DFT results

Crystal & measured & Theory & Result \\
\hline
P21/c LaTaO4(100) on F-43m SiGe(110) & - & r2SCAN+rVV10 & W$_{sep}$ 1.05 J/m2; shortest film–substrate distance 1.73 Å; dipole-induced potential shift at the interface -2.04 eV \\
rock-salt GeSe & GeSe (Pnma): volume 22.91 Å³/atom (diffraction) & DFT (PBEsol) & average volume per atom 21.4 Å³/atom \\